{"compound": "LaV0.75Y0.25O3", "space_group": "Pnma", "system": "random alloy", "method": "r2SCAN+U", "mean nearest neighbour distances (V–O) [Å]": 2.04, "mean nearest neighbour distances (Y–O) [Å]": 2.20}
{"compound": "RaPrCuS3", "space_group": "Cmcm", "method": "r2SCAN+rVV10", "field gradient Vzz (Ra) [×10²¹ V/m²]": -6.16, "field gradient's asymmetry (Ra)": 0.46, "field gradient Vzz (Cu) [×10²¹ V/m²]": -1.67, "field gradient's asymmetry (Cu)": 0.28, "quadrupole coupling size (Cu) [MHz]": 8.89, "highest NQR line (Cu) [MHz]": 4.50}
{"compound": "Ni0.125Mg0.875O", "space_group": "Fm-3m", "system": "random alloy", "method": "r2SCAN+U", "mixing energy [meV/atom]": -3.4, "interaction parameter [eV per shared site]": -0.062, "net spin moment [μB/atom]": 0.00, "density [g/cm³]": 4.00, "volume above Vegard's law [%]": -0.1}
{"compound": "Na3Li3Sc2F12 garnet", "experiment": "volume 12.52 Å³/atom (diffraction)", "method": "r²SCAN", "volume [Å³ per atom]": 12.2}
{"compound": "Rb2BaNpSe4", "space_group": "P2/m", "system": "237Np Mössbauer effect", "method": "r2SCAN+rVV10", "isomer shift against NpAl2 (Np) [mm/s]": 2}
{"compound": "Ti2NiPdAu2Al2", "space_group": "P-4m2", "method": "r²SCAN", "field gradient Vzz (Al) [×10²¹ V/m²]": 0.33, "field gradient's asymmetry (Al)": 0.17, "quadrupole coupling size (Al) [MHz]": 1.18, "highest NQR line (Al) [MHz]": 0.353}
{"compound": "Mg2Rh5AgB2", "space_group": "P4/mbm", "method": "r²SCAN", "nearest neighbours (Rh–B) [Å]": 2.11, "nearest neighbours (Mg–B) [Å]": 2.66, "nearest neighbours (Rh–Ag) [Å]": 2.69}
{"compound": "C49 HfSi2", "space_group": "Cmcm", "method": "r²SCAN", "states at the Fermi level per eV per atom of its element (Hf 5d)": 0.35, "states at the Fermi level per eV per atom of its element (Si 3p)": 0.11}